First-principles data

According to r2SCAN, Ti$_4$Fe$_3$Co$_2$ [#164] has an enthalpy of formation of -0.26 eV/atom.

According to r2SCAN, SrHf$_{15}$O$_{31}$ [#1] has a net magnetic moment μ of 0.00 μ_B/atom.

According to r2SCAN, YHfB$_4$ [#191] has an interband ε$_2$ at 3 eV of 14 and an interband ε$_2$ at 5 eV of 8.8.

At the r2SCAN level, a Mg$_3$Ba electrode on a-Al$_2$O$_3$ (remark: a learned potential made the glass) shows a work function of the separated electrode of 2.27 eV.

At the r2SCAN level, CaFeIn [Cmmm] shows a crystal density of 4.98 g cm⁻³, an energy relative to the most stable decomposition products of 108 meV/atom, an atomisation energy per atom of 3.33 eV/atom and a D(E$_F$) of 0.47 per eV per atom.

In experiments on Si (diamond cubic, Fd-3m) at ambient pressure, the highest zone-centre phonon is 520 cm⁻¹ (single crystal, micro-Raman). According to GFN1-xTB (tight binding), BC8 Si (at 6 GPa) (remark: without LO-TO splitting) has an ω$_{max}$(Γ) of 458 cm⁻¹.

According to r2SCAN, Sc$_6$HfZr$_5$ [#12] has a bulk resistivity times mean free path along the axis where the product is largest of 16.2 ×10⁻¹⁶ Ω m².

At the LDA level, I substituting for Cl in a sheet of OsO2Cl2 (1 in 8) shows a density of states N(E) averaged over approximately E$_F$ ± 0.4 eV of 0.730 states/eV per atom.

According to r2SCAN, RhPdAs [#216] has a Rh 4d electron count per atom (filled states) of 8.3, a Rh 4d-band center vs. E$_F$ (occupied states) of -2.95 eV, a Pd 4d electron count per atom (filled states) of 9.1, a Pd 4d-band center vs. E$_F$ (occupied states) of -3.99 eV, an As 4s electron count per atom (filled states) of 1.6 and an As 4s-band center vs. E$_F$ (occupied states) of -12.93 eV.

According to r2SCAN, CdHgTe$_2$ [#156] has a lowest optical phonon frequency at Γ (imaginary shown as negative) of 22.12 cm⁻¹, an orientation-averaged phonon thermal conductivity at 300 K of 1.382 W/(m·K), an in-plane (⊥ c) lattice thermal conductivity at 300 K of 1.396 W/(m·K), a κ$_{ph}$ ∥ c at 300 K of 1.353 W/(m·K) and an average lattice thermal conductivity of the isotopically pure crystal at 300 K of 1.388 W/(m·K).

At the r2SCAN+rVV10 and r2SCAN level, stibnite Sb$_2$S$_3$ shows a Fröhlich polaron constant α of conduction electrons of 1.45, an electron-polaron binding energy E$_b$ of 36 meV, a conduction-band polaron mass of 0.71 m_0, an α$_h$ of 1.41, a binding energy of the hole polaron of 36 meV and a hole-polaron mass m$_{pol}$ of 0.85 m_0.

At the r2SCAN+rVV10 level, a film of ZrB$_2$ (0001) on V$_2$O$_5$ (001) (remark: this method failed a lab check: work of separation) shows a work of separation of 4.77 J/m^2.

At the r2SCAN+D3(BJ) level, BiSbTe$_3$ [#160] shows an atomic volume of 33.8 Å3/atom.

At the r2SCAN+U level, DyFeO$_3$ orthoferrite shows a mean force-constant self-term for Dy of 224 N/m, a mean force-constant self-term for Fe of 256 N/m and a mean force-constant self-term for O of 182 N/m.

According to r2SCAN+D3(BJ), a 2D sheet of SbAsO$_3$ [#14] (2 layers) has an energy of cleavage of 0.39 J/m^2.

At the r2SCAN+rVV10 level, PdSiTe$_4$ [#12] shows an elastic constant C$_{44}$ of 38.6 GPa, an elastic constant C$_{55}$ of 17.1 GPa, an elastic constant C$_{66}$ of 14.2 GPa, an elastic constant C$_{15}$ of -2.1 GPa, an elastic constant C$_{25}$ of -4.4 GPa and an elastic constant C$_{35}$ of -10.3 GPa.